crystal, space group, system, experiment, functional, remark, result
La-Pt-Au compound LaPtAu11, C2/m, -, -, DFT (r2SCAN), -, shortest Au–Au bond length 2.72 Å; nearest-neighbour Pt–Au distance 2.77 Å; nearest-neighbour La–Au distance 3.26 Å
A15 Mo3Si, Pm-3n, -, -, DFT (LDA), -, DOS near E_F (about ±0.4 eV) 0.499 states/eV per atom
Ba-Cu compound BaCu2, P6/mmm, -, -, DFT-PBEsol, -, lowest zone-centre optic mode frequency (negative when imaginary) 100.7 cm-1
Si2Se3, R-3m, -, -, rVV10, -, C33 43.87 GPa; C44 7.37 GPa; Poisson's ratio from the Hill-averaged bulk and shear moduli 0.327
indium selenide (In2Se3), I41/amd, -, -, r2SCAN+rVV10, -, mean Bader atomic volume of indium 18.0 Å³; mean Bader atomic volume of selenium 33.2 Å³
Mg16AgZn12, Cm, -, -, DFT (r2SCAN), -, atomic volume 18.0 Å³ per atom
Cr-Ru-Pt compound CrRu2Pt6, C2/m, -, -, MACE-MPA-0 (machine-learned potential), not the ground state, G_Hill 87.09 GPa; Hill-averaged Young's modulus 234.3 GPa; Poisson's ratio from the Hill-averaged bulk and shear moduli 0.345; longitudinal wave velocity of the polycrystalline aggregate 4.567 km/s; S-wave velocity of the polycrystalline material 2.220 km/s; Debye temperature (elastic) 301.9 K
manganese platinum oxide (MnPt3O6), Cmmm, -, -, r2SCAN+U, -, largest sphere-integrated spin magnetic moment 4.29 μ_B
Ag3Cu2, I4/mmm, -, -, MACE-MPA-0 (machine-learned potential), -, lowest zone-centre optic mode frequency (negative when imaginary) 73.27 cm-1
samarium ruthenium germanide (SmRuGe), Pnma, -, -, DFT (r2SCAN), -, unsigned quadrupole coupling constant (QCC) of Ge 26.2 MHz; highest ν_NQR(Ge) 4.20 MHz
PdGa2Al, Cmcm, -, -, DFT (r2SCAN), -, DOS(E_F) 0.22 per eV per atom
TaNb2B4, Immm, -, -, DFT (r2SCAN), -, formation energy from the elements -0.82 eV per atom
AgInTeSe, Cc, -, -, r2SCAN+rVV10, -, second-order elastic constant C46 -0.8 GPa
lead tin telluride (Pb3SnTe4), P4/mmm, p-type conduction, -, HSE06 + spin-orbit coupling, -, thermoelectric power at 600 K and a carrier density of 1e+18 cm⁻³ -12 μV/K; thermoelectric power at 600 K and a carrier density of 1e+19 cm⁻³ 128 μV/K; thermoelectric power at 600 K and a carrier density of 1e+20 cm⁻³ 165 μV/K; thermoelectric power at 600 K and a carrier density of 1e+21 cm⁻³ 73 μV/K
Ag2SnTeSe2, Cmc21, "Al_{Sn} defect, at the chemical potential limit most favorable to the defect", -, r2SCAN+rVV10 with HSE06 band edges, -, "formation energy (charge 0, Fermi level at VBM) 0.76 eV; formation energy (charge -1, Fermi level at VBM) 0.83 eV"
cubic HgF2, -, -, "bulk modulus 94.4 GPa (powder, high-pressure X-ray diffraction)", DFT-PBEsol, -, K_0 102 GPa
K2Ca3Si3O10, P-1, -, -, DFT (r2SCAN), -, ⟨q_Bader⟩(K) 0.84 e; ⟨q_Bader⟩(Ca) 1.62 e; ⟨q_Bader⟩(Si) 3.31 e; ⟨q_Bader⟩(O) -1.65 e
TlReOBr4, C2/m, -, -, hybrid DFT (HSE06), -, largest unsigned sphere-projected magnetic moment among rhenium sites 0.81 μ_B
Nb-V-Cr-Au compound NbV4CrAu2, P-4m2, (112) face, -, DFT (r2SCAN), -, work function 4.06 eV
Cs2TlCl5, I4mm, -, -, DFT-PBEsol, -, lowest zone-centre optic mode frequency (negative when imaginary) 22.38 cm-1; mean clamped-ion dielectric constant 2.953; directionally averaged long-wavelength refractive index 1.718
Y-Pd-Au compound YPd3Au4, I4/mmm, -, -, DFT (r2SCAN), -, total DOS at the Fermi energy calculated with SOC 0.48 per eV per atom
Ti3CrRu8GaGe3, Pm-3m, -, -, DFT (r2SCAN), -, mass density 9.81 g cm⁻³; E_hull (compound itself excluded from the hull) -20 meV atom⁻¹; E_coh 5.80 eV per atom; Fermi-level density of states 0.26 per eV per atom
SrNbNO2, I4cm, under uniaxial strain of +0.5% in the [110] direction, -, SevenNet-l3i5+D3(BJ) (machine-learned potential), -, atomic volume 13.5 Å³ per atom
radium plutonium sulfide (RaPuS3), Pnma, -, -, r2SCAN+rVV10, -, nearest-neighbour Pu–S distance 2.65 Å; nearest-neighbour Ra–S distance 3.25 Å
Ba2ScTiS6, R-3m, -, -, DFT (r2SCAN), -, CIE L* 57; a* coordinate in CIELAB color space 5; b* (CIELAB color) 5; C* 7
Ba5Gd8Co4O21, I4/m, -, -, r2SCAN+U, -, in-plane (ab) electron effective mass 3.3 m_0; effective electron mass in the c direction 1.9 m_0
PtS2, P63mc, -, "PtS2 (hexagonal, P-3m1): density 7.66 g/cm³ (powder)", r2SCAN+D3(BJ), -, a 3.537 Å; c-axis lattice parameter 10.60 Å; mass density 7.494 g cm⁻³; average nearest-neighbor distance ⟨d_NN⟩ 2.385 Å; shortest S nearest-neighbour distance 2.384 Å; d_max from S to its first coordination shell 2.387 Å
Sc-Pd-Zn-Al compound Sc4PdZn2Al, R-3m, -, -, DFT (r2SCAN), -, atomic volume 18.5 Å³ per atom
LaBi2Cu2O4Te2, I4/mmm, -, -, r2SCAN+rVV10, -, optical reflectivity R at 450 nm 27 %; optical reflectivity R at 550 nm 27 %; optical reflectivity R at 633 nm 25 %; optical reflectivity R at 650 nm 24 %
perovskite LaPdO3, -, "(001) face, outermost layer 2 O, subsurface O", -, DFT (r2SCAN), -, outward relaxation of surface O atoms relative to the slab center -0.27 Å
lanthanum copper zinc silicide (La2Cu4ZnSi3), C222, -, -, DFT (r2SCAN), -, a 5.890 Å; b lattice parameter 5.902 Å; c-axis lattice parameter 9.919 Å
Sr2ZrSnO6, C2/m, -, -, DD-r2SCANH, -, calculated smallest direct gap 7.001 eV